Reported measurements

compound	cell volume V (experimental) [Å³]
BN (α, hexagonal, P-6m2, 4 atoms per cell)	36
Ce21Fe8Bi7C12 (Fm-3m, Z = 4, 293 K, diffraction)	4330
ErH2 (Fm-3m, 12 atoms per cell, diffraction)	134
BaGe (Cmcm, 8 atoms per cell)	260
HfAs (P63/mmc, 8 atoms per cell, powder X-ray diffraction)	156
C9H11NO3 (C2, Z = 4, 120 K, diffraction)	902
BiAlTeO6 (P312, 9 atoms per cell, single crystal)	111
EuSnP (P4/nmm, 6 atoms per cell, diffraction)	160
PrIO (P4/nmm, 6 atoms per cell)	153
Nd2NiO4 (Cmce, Z = 4, diffraction)	365
CsZr2AlP4O16 (Pbcm, 96 atoms per cell, 293 K, diffraction)	1480
Fe2Ti (C14 (MgZn2 type), P63/mmc, 12 atoms per cell)	154
CH8N10 (P-1, 38 atoms per cell, 173 K, diffraction)	363
NiS (R3m, hexagonal axes, Z = 9, diffraction)	252
H5CBrN (C2/m, 32 atoms per cell, 100 K, diffraction)	340
NdRh2Ge2 (CeAl2Ga2 type, I4/mmm, 10 atoms per cell)	179